First-principles data

r2SCAN+rVV10 predicts that orthorhombic AgGaNb2S5 (Pmn21) has a formation energy of -1.00 eV/atom. rigid-ion Morse (force field) gives SrMgZn3O5 (Cm) an elastic Debye temperature of 498.7 K. r2SCAN meta-GGA predicts that Hf8In (I4/mmm) has a mean interband ε2 from 800 to 2500 nm of 48. r2SCAN shifted to the HSE06 gap predicts that orthorhombic ScSnF5 (Immm) has a refractive index at 589 nm (along a) of 1.64, a refractive index at 589 nm (along b) of 1.65 and a refractive index at 589 nm (along c) of 1.66. As measured, K2Mn3(HPO3)4 (R-3m) has a volume of 12.15 Å³/atom (293 K, diffraction). r2SCAN+U gives rhombohedral K2Mn3(HPO3)4 (R-3m) a volume of 12.1 Å³/atom. r2SCAN meta-GGA predicts that LaAuCuGa2 (P4/nmm) has a density of states within about 0.4 eV of the Fermi level of 0.500 states/eV per atom. r2SCAN+rVV10 gives orthorhombic ordered AgTe0.5Se0.25S1.25 (Amm2) an interband ε2 (3 eV) of 6.0 and an interband ε2 (5 eV) of 5.1. r2SCAN+rVV10 predicts that rhombohedral ZnSn3Sb4 (R3m) has an interband ε2 (0.5 eV) of 3.1, an interband ε2 (0.75 eV) of 3.7, an interband ε2 (1 eV) of 7.2, an interband ε2 (1.25 eV) of 12, an interband ε2 (1.5 eV) of 12 and an interband ε2 (2 eV) of 8.8. rVV10 gives a sheet of PtPd2Te3Se3 (R3) (4 layers) a cleavage energy of 0.84 J/m2. r2SCAN meta-GGA predicts that CsAgIrF6 (C2) has a field gradient Vzz (Cs) of -5.55 ×10²¹ V/m², a field gradient's asymmetry (Cs) of 0.45, a quadrupole coupling size (Cs) of 0.460 MHz, a highest NQR line (Cs) of 0.097 MHz, a field gradient Vzz (Ag) of 6.31 ×10²¹ V/m² and a field gradient's asymmetry (Ag) of 0.60. r2SCAN meta-GGA predicts that hexagonal Sc3Mn2Ge3 (P63/mcm) has a formation energy of -0.63 eV/atom. When K3BP2 (monoclinic) is measured, the density is 1.802 g/cm³ (single crystal, X-ray density). r2SCAN meta-GGA predicts that tetragonal K3BP2 (P4/mbm) has a density of 1.73 g/cm³, an energy above competing phases of 41 meV/atom and a cohesive energy of 3.09 eV/atom. r2SCAN meta-GGA gives orthorhombic Y4Rh3Zn (Pmmm) a plasma frequency of 4.34 eV, a rms Fermi velocity of 5.58 ×10⁵ m/s, a resistivity times mean free path of 15.3 ×10⁻¹⁶ Ω m², a lowest plasma frequency of 4.00 eV, a highest plasma frequency of 4.92 eV and a resistivity times mean free path along best axis of 12.6 ×10⁻¹⁶ Ω m². HSE06 + SOC gives free carriers (electrons) in tetragonal ZnBeGe2N4 (I-4) a Seebeck coefficient at 300 K (doping 1e+18 per cm³) of -328 μV/K, a Seebeck coefficient at 300 K (doping 1e+19 per cm³) of -147 μV/K and a Seebeck coefficient at 300 K (doping 1e+20 per cm³) of -40 μV/K. r2SCAN meta-GGA gives cubic TaRu4Al3 (Im-3m) a volume of 13.9 Å³/atom. r2SCAN meta-GGA gives a (10-10) slab of hexagonal NbMnSi (P-62m) (Nb termination above Si) an outer atoms move out from slab middle (Nb) of -0.17 Å. Experimentally, CsSmCdTe3 (Cmcm) has a density of 5.689 g/cm³ (orthorhombic, calculated from X-ray cell). r2SCAN+rVV10 predicts that orthorhombic CsSmCdTe3 (Cmcm) has a density of 5.71 g/cm³ and an energy above competing phases of -24 meV/atom. HSE06 hybrid DFT predicts that monoclinic CaLaGa3S7 (P21) has a calculated least direct gap of 3.33 eV and a calculated band gap with spin-orbit coupling of 3.32 eV. rev-vdW-DF2 predicts that orthorhombic Y2TiS5 (Pbam) has a volume of 19.6 Å³/atom. r2SCAN meta-GGA gives orthorhombic Zr3Rh4Cu (Pmmm) a states at the Fermi level of 0.34 per eV per atom. r2SCAN meta-GGA predicts that tetragonal CrIrPt2 (P4/mmm) has a formation energy of -0.24 eV/atom. r2SCAN meta-GGA predicts that triclinic Cd2P2O7·2H2O (P-1) has an energy above hull of 0.0 meV/atom, a cohesive energy of 4.32 eV/atom and a density of 4.03 g/cm³. r2SCAN+rVV10 predicts that orthorhombic BaGa2UCl8 (Pmmm) has an electrons per atom (filled shells, Ba 5p) of 6.0, a band centre from the valence band top (filled shells, Ba 5p) of -11.92 eV, an electrons per atom (filled shells, Ga 4s) of 1.9, a band centre from the valence band top (filled shells, Ga 4s) of -2.80 eV, an electrons per atom (filled shells, Ga 4p) of 0.8 and an electrons per atom (filled shells, U 6d) of 2.0. r2SCAN meta-GGA predicts that rhombohedral Ti4Co9 (R-3m) has a nearest neighbours (Co–Co) of 2.32 Å and a nearest neighbours (Ti–Co) of 2.48 Å. r2SCAN meta-GGA gives a (01-12) slab of rhombohedral Ca4PtO6 (R-3c) (a half layer of Ca termination above O, O, Ca and PtO, from the bulk band edges) a surface ionization energy of 2.39 eV. rev-vdW-DF2 gives Ag4SbBi (F-43m) a density of states within about 0.4 eV of the Fermi level of 0.368 states/eV per atom. r2SCAN meta-GGA predicts that orthorhombic Y3CrS6 (Pnnm) (300 K) has a cubic forces at classical thermal displacements percent of harmonic of 15, a four phonon percent of heat carrying phonons scattering of 7 and a tunnelling percent of conductivity of 13. r2SCAN+U gives monoclinic Cu3TiO4 (P2/m) a shear modulus of 42.3 GPa, a Young's modulus of 116 GPa, a Poisson ratio of 0.37, a density of 5.47 g/cm³, a hydrostatic bulk modulus of 123 GPa and a universal anisotropy index of 4.0. r2SCAN+rVV10 predicts that monoclinic NiPS3(001) deposited on monoclinic Ta2O5(100) has a work of separation of 0.39 J/m², a shortest distance across of 3.04 Å and an interface dipole of -0.18 eV. HSE06 with r2SCAN's spin-orbit shift predicts that a bilayer with BiI3 on top of PtSeTe has a calculated lower sheet's gap of 1.131 eV and a calculated upper sheet's gap of 2.164 eV. MACE-MPA-0 (machine-learned potential) gives tetragonal ordered Sr0.5Ca0.5Pt2Sb2 (P4mm) (+1.5% (001) biaxial strain) a volume of 23.8 Å³/atom. r2SCAN+D3(BJ) predicts that triclinic C14H20MnN2O10 (P-1) has a bulk modulus of 20 GPa.